1. Ru$_2$Ge$_3$ [Pbcn, orthorhombic], at 600 K: r2SCAN κ$_L$,a 1.5 W/m-K, κ$_L$,b 1.6 W/m-K, lattice thermal conductivity along the c axis 1.6 W/m-K
2. La$_2$Pd$_4$AuSn$_3$ [P$\bar{4}$m2, tetragonal]: r2SCAN imaginary part of the interband dielectric function at 0.5 eV 72, imaginary part of the interband dielectric function at 0.75 eV 44, imaginary part of the interband dielectric function at 1 eV 26, imaginary part of the interband dielectric function at 1.25 eV 19, imaginary part of the interband dielectric function at 1.5 eV 13, imaginary part of the interband dielectric function at 2 eV 13
3. ordered Cd$_{0.125}$Zn$_{0.875}$Se [F$\bar{4}$3m, cubic]: r2SCAN per-axis u$_{rms}$ of Zn at T = 0 K 4.9 pm, per-axis u$_{rms}$ of Zn at T = 300 K 11.4 pm, per-axis u$_{rms}$ of Se at T = 0 K 4.2 pm, per-axis u$_{rms}$ of Se at T = 300 K 9.8 pm, per-axis u$_{rms}$ of Cd at T = 0 K 4.5 pm, per-axis u$_{rms}$ of Cd at T = 300 K 12.4 pm
4. BeCdHgS$_3$ [P3m1, trigonal]: PET-OMat-S (machine-learned potential) lowest ω$_{opt}$(Γ) (< 0 if imaginary) 30.47 1/cm
5. Ba2Be2ThO6 [C2/m]: r2SCAN formation enthalpy -3.22 eV/atom
6. ordered In$_{0.25}$Al$_{0.75}$Sb [P$\bar{4}$m2, tetragonal]: PET-OMAD-S (machine-learned potential) Hill-averaged shear modulus G$_H$ 26.42 GPa, Young's modulus E in the Hill approximation 67.12 GPa, elastic tensor component C$_{11}$ 90.96 GPa, elastic tensor component C$_{12}$ 19.94 GPa, elastic tensor component C$_{13}$ 36.50 GPa, elastic tensor component C$_{33}$ 70.49 GPa
7. Ca$_2$Ni$_3$AlAs$_4$ [P$\bar{4}$m2, tetragonal]: r2SCAN theoretical bandgap 0.00 eV
8. ordered HfPtGe$_{0.5}$Sn$_{0.5}$ [R3m, rhombohedral]: PET-MAD-S 1.6 (machine-learned potential) lowest ω$_{opt}$(Γ) (< 0 if imaginary) 64.91 1/cm
9. ErCu3O8Se2Cl francisite: r2SCAN electron effective mass along c 3.2 m_e, conduction-band effective mass along a 3.4 m_e, electron effective mass m$_e$* along the b direction 4.5 m_e
10. Mo$_3$Al$_8$ [C2/m, monoclinic]: r2SCAN vibrational free energy at 50 K 51 meV/atom, vibrational free energy at 100 K 50 meV/atom, vibrational free energy at 200 K 41 meV/atom, vibrational free energy at 298 K 23 meV/atom, vibrational free energy at 600 K -72 meV/atom, vibrational free energy at 1000 K -255 meV/atom
11. Ga(OH)$_2$Cl [P1, triclinic]: derived from HSE06, and from the study of self-trapping (r2SCAN, with the carrier's self-interaction removed), with any spin-orbit correction theoretical band gap (including any spin-orbit correction) minus the self-trapped hole level depth 1.75 eV
12. ZrSnSe3S [Pmn21], 119Sn Mössbauer spectrum: r2SCAN+rVV10 Sn isomer shift relative to CaSnO$_3$ or SnO$_2$ 1.34 mm/s, quadrupole splitting (QS) at the Sn site -0.26 mm/s, electric field gradient V$_{zz}$ at Sn 3.05 ×10²¹ V/m², Sn quadrupolar asymmetry parameter η$_Q$ 0.28
13. Nb$_3$Ta$_2$Mo$_4$ [P$\bar{3}$m1, trigonal]: r2SCAN intrinsic resistivity at 300 K 9.0 μΩ cm
14. Sr$_5$Sb$_2$O$_2$ [Ima2, orthorhombic]: HSE06 theoretical bandgap 1.98 eV
15. SrPbS$_2$ [R$\bar{3}$m, rhombohedral]: G0W0@r2SCAN (with r2SCAN's spin-orbit coupling added) theoretical G0W0+SOC direct band gap 2.40 eV, theoretical difference between the direct and fundamental band gaps (G0W0+SOC) 0.00 eV
16. InSb$_2$Se$_4$Br [C2/m, monoclinic]: r2SCAN+rVV10 average QTAIM charge of In 1.29 e, average QTAIM charge of Sb 1.03 e, average QTAIM charge of Se -0.68 e, average QTAIM charge of Br -0.61 e
17. Tl2Cu3Se4 [Fmmm]: MACE-MPA-0 (machine-learned potential) (remark: doubtful: it relaxed to a cell whose proportions differ from the given one's by over 8%) formation enthalpy -0.15 eV/atom
18. RbNiMnS$_3$ [P2$_1$/m, monoclinic]: r2SCAN theoretical bandgap 0.00 eV
19. Heusler InAu2Ce, (110) surface plane: PBEsol E$_{vac}$ − E$_F$ 3.62 eV
20. Ba$_4$Zn$_6$AlTlSn$_8$ [I$\bar{4}$2m, tetragonal]: PBEsol (remark: doubtful) electronic density of states near the Fermi level (within about 0.4 eV) 0.260 states/eV per atom
21. HfTa$_3$Mo$_4$ [P4/mmm, tetragonal]: r2SCAN rigidity modulus 55.6 GPa, Young's modulus (Y) 154 GPa, transverse contraction ratio 0.38, density 13.5 g/cm3, bulk modulus of elasticity 218 GPa, elastic anisotropy index Aᵁ 0.58
22. tetragonal BaWO$_4$: revPBE+D3, under hydrostatic pressure bulk elastic modulus 56 GPa [lab value: bulk modulus 57 GPa (scheelite, powder x-ray diffraction under pressure)]
23. Rb$_2$CePuS$_4$ [P2/m, monoclinic]: HSE06 theoretical bandgap 2.24 eV
24. CuAsF6 [Fm-3m]: r2SCAN total magnetic moment per atom 0.00 Bohr magnetons per atom